| Compound | Symmetry | Case | Method | Remark | Result | measured |
|---|---|---|---|---|---|---|
| triclinic TeSe3O | P1 | at a pressure of 4 GPa | RS-DDH | - | calculated smallest valence-to-conduction band gap at the same k-point 1.383 eV | - |
| monoclinic Y6Si2BiSe3 | C2/m | - | r²SCAN+rVV10 | - | bare Drude plasma energy 3.06 eV; smallest principal Drude plasma energy ħω_p 2.88 eV; lowest plasmon energy 15.59 eV; threshold photon energy ħω_ib for interband absorption 0.66 eV; solar absorptivity of the opaque material 62 %; visible light transmittance of a 10 nm film 43 % | - |
| triclinic C14H10N2O4S | P-1 | - | r²SCAN+rVV10 | - | mean Bader effective charge QB of C 0.05 e; mean Bader effective charge QB of H 0.11 e; mean Bader effective charge QB of O -0.94 e; mean Bader effective charge QB of N -0.54 e; mean Bader effective charge QB of S 3.09 e | - |
| Fe2MoAl | Fm-3m | - | PBEsol+DMFT at 600 K with a fixed double counting | - | share of the density of states projected onto magnetic ions at the poorer gap edge in dynamical mean-field theory (0 if there is no gap or a wide band sets it) 0.00 %; DMFT lasting moment m averaged over the Fe sites 0.74 μ_B | - |
| orthorhombic Cd2ZnO3 | Imm2 | - | r2SCAN | - | energy above hull (E_hull) 77 meV/atom; E_coh 3.33 eV/atom; calculated density 6.40 g cm⁻³ | - |
| TiVSn2O8 | Immm | - | r2SCAN | - | maximum phonon frequency at Γ (simulation cell) 790.8 1/cm; maximum spin magnetic moment on a single atom 0.876 μ_B | - |
| cubic YCu4Ag | F-43m | - | HSE06 | without LO-TO splitting | highest-frequency Γ mode without LO–TO splitting 258 1/cm | - |
| rhombohedral Fr4ZnSb2 | R-3m | - | r²SCAN+rVV10 | - | principal EFG component Vzz at the Zn site -14.3 ×10²¹ V/m²; electric field gradient asymmetry η at the zinc nucleus 0.00; magnitude of the Zn quadrupole coupling constant 42.2 MHz; position of the highest-frequency peak in the zinc NQR spectrum 12.7 MHz; principal EFG component Vzz at the Sb site 10.0 ×10²¹ V/m²; electric field gradient asymmetry η at the antimony nucleus 0.00 | - |
| Pt(001) deposited on wolframite-type MgWO4(−111) | - | - | r²SCAN+rVV10 | - | equilibrium interfacial distance d0 1.87 Å | - |
| Co3Pd | P-6m2 | - | r2SCAN | - | shear modulus G 86.4 GPa; Young's modulus (Y) 228 GPa; Poisson's ratio ν 0.32; calculated density 9.83 g cm⁻³; hydrostatic bulk modulus 207 GPa; universal anisotropy index A^U 0.09 | - |
| rhombohedral Sc2Zr2Rh3 | R-3m | - | r2SCAN | - | abs. cross section per particle volume (small sphere in water, 400–700 nm) 15 μm²/μm³; abs. cross section per particle volume (small sphere in water, 700–1350 nm) 5.4 μm²/μm³ | - |
| trigonal barium perrhenate | P-3m1 | - | HSE06 | - | calculated min. direct gap 5.48 eV; calculated band gap including spin-orbit coupling 5.45 eV; calculated direct gap Eg,dir with spin-orbit coupling included 5.46 eV | - |
| tetragonal AgAl4 | I4/mmm | Li replacing Ag, 1 out of 5 | r2SCAN | - | length of lattice vector a 2.841 Å; length of lattice vector c 19.86 Å; average of the 12 shortest interatomic distances from the doping site 2.807 Å; change in average atomic volume -0.753 % | - |
| ilmenite-type nickel titanium trioxide | - | - | PBEsol | - | maximum spin magnetic moment on a single atom 1.453 μ_B | ordered moment 2.25 μB (for Ni) |
| triclinic Zr2ON2 | P1 | - | r2SCAN | - | elastic modulus c24 0.6 GPa; elastic modulus c25 0.4 GPa; elastic modulus c26 -7.0 GPa; elastic modulus c34 -0.3 GPa; elastic modulus c35 -0.9 GPa; elastic modulus c36 7.5 GPa | - |
| trigonal AgNi3Cu2 | P-3m1 | using the CoNi3Cu2 cell parameters | r²SCAN+rVV10 | - | total magnetic moment per atom 0.20 Bohr magnetons per atom | - |
| crystalline W3Zr/amorphous HfO2, interfacial oxygen 2 nm⁻² | - | - | r²SCAN with HSE06 band edges | a learned potential made the glass; doubtful | Schottky barrier to the valence band 3.908 eV | - |
| tetragonal Sc2ZrZnN | P4/mmm | (101) facet, top layer a half layer of ScZr, then ScZnN | r2SCAN | - | surface energy per unit area 2.12 J/m² | - |
| film of tetragonal Cu2ZnGeS4(001) on cubic SrTiO3(100) | - | - | r²SCAN+rVV10 with HSE06 band edges | - | valence-band edge of the film above that of the substrate 1.43 eV; conduction-band edge of the film above that of the substrate -0.248 eV | - |
| monoclinic K2C4O2S2·2H2O | P21/c | - | r²SCAN+rVV10 | - | K0 18 GPa | - |
| alpha-quartz SiO2 | P3221 | Al on Si's site next to B on Si's site | HSE06 | the host may rearrange around Al_Si–B_Si(0) | association energy for Al_Si× + B_Si× → (Al_Si-B_Si)× (positive = bound) 1.30 eV | - |
| monoclinic Fe3CoAs8 | P2/m | - | r2SCAN | - | average volume per atom 15.3 Å3/atom | - |
| MgSnN2 | Pna21 | V substituting for Sn, 1 in 8 | PBE0 | doubtful | calculated widest DOS gap near the Fermi level EF 1.930 eV | undoped MgSnN2 (alloy, Fm-3m): band gap 2.3 eV |
| tetragonal DyNi2Ge2 | I4/mmm | (101) facet, top layer Ni, then Ge | r2SCAN | - | work function 4.84 eV | - |
| monoclinic C10H14O2 | P21/c | - | HSE06 | - | calculated min. direct gap 4.40 eV; calculated band gap including spin-orbit coupling 4.40 eV | - |
| C16H12ClNO3 | P-1 | - | r²SCAN+rVV10 | - | calculated energy band gap 2.62 eV | - |
| Nb2Se2S | P21/m | - | r2SCAN | - | abs. cross section per particle volume (small sphere in water, 400–700 nm) 11 μm²/μm³; abs. cross section per particle volume (small sphere in water, 700–1350 nm) 6.7 μm²/μm³ | - |
| rhombohedral LaY4Se5 | R-3m | - | r2SCAN | metallic, and in good metals electrons carry most of the heat | K/μ 2.33; longitudinal sound velocity 4.63 km s⁻¹; transverse speed of sound 2.42 km s⁻¹; vm 2.71 km s⁻¹; Debye characteristic temperature 277 K; minimum lattice thermal conductivity 0.62 W m-1 K-1 | - |
| monoclinic SrLaVO4 | Cc | - | r²SCAN+U shifted to the HSE06 gap | - | nb(589 nm) 2.10; refractive index n at 44° from [100] (λ = 589 nm) 2.17; n at 589 nm along the indicatrix axis 45° from the crystallographic c axis 2.78 | - |
| tetragonal LaMg2Rh2 | P4/mbm | - | r2SCAN | - | CIE 1976 lightness 78; a* (CIELAB colour) -1; b* coordinate in CIELAB colour space -3; chroma in the CIE L*a*b* colour space 3 | - |
| AcPa9O20 | P-1 | - | r2SCAN | - | principal EFG component Vzz at the Ac site -4.20 ×10²¹ V/m²; electric field gradient asymmetry η at the actinium nucleus 0.94 | - |
| TiAl(101) on OsB2(110) (ruthenium diboride structure) | - | - | r²SCAN+rVV10 | this method failed its lab check | reversible work per unit area to separate the interface into two free surfaces 4.18 J/m²; adhesion work (no more than twice the surface energy of the metal) 4.09 J/m²; wetting angle θ 0 degrees | - |